Simulation summary

Calculations on Hf2MoSe3Te3 [P3m1] with r2SCAN+rVV10 yield a cell volume per atom of 26 Å³ per atom.
Calculations on V₆FeCo [I4/mmm] with r2SCAN yield a cell volume per atom of 13 Å³ per atom.
With r2SCAN+rVV10, we obtain for Ag₂GeO₃ [Cmc2₁] a cell volume per atom of 14 Å³ per atom.
Calculations on Hf2GeC [P63/mmc] with r2SCAN yield a cell volume per atom of 16 Å³ per atom.
With r2SCAN+rVV10, we obtain for PbRuCl₆ [C2/m] a cell volume per atom of 27 Å³ per atom.
Calculations on BaPtO3 [Cmcm] with MACE-MPA-0 (machine-learned potential) yield a cell volume per atom of 14 Å³ per atom.
With r2SCAN+U, we obtain for NaMn₂MoF₈ [Cmmm] a cell volume per atom of 14 Å³ per atom.
As measured, GeS2 (I-42d) has a volume of 22.88 Å³/atom (diffraction). Calculations on GeS₂ [I4̄2d] with r2SCAN yield a cell volume per atom of 24 Å³ per atom.
Calculations on MgTi₅ [P6̄m2] with r2SCAN-L yield a cell volume per atom of 18 Å³ per atom.
With r2SCAN, we obtain for Ba₂PtZn [Amm2] a cell volume per atom of 33 Å³ per atom.
Calculations on HfTaMn₄ [P3̄m1] with r2SCAN yield a cell volume per atom of 15 Å³ per atom.
Calculations on UBC [Cmcm] with r2SCAN yield a cell volume per atom of 12 Å³ per atom.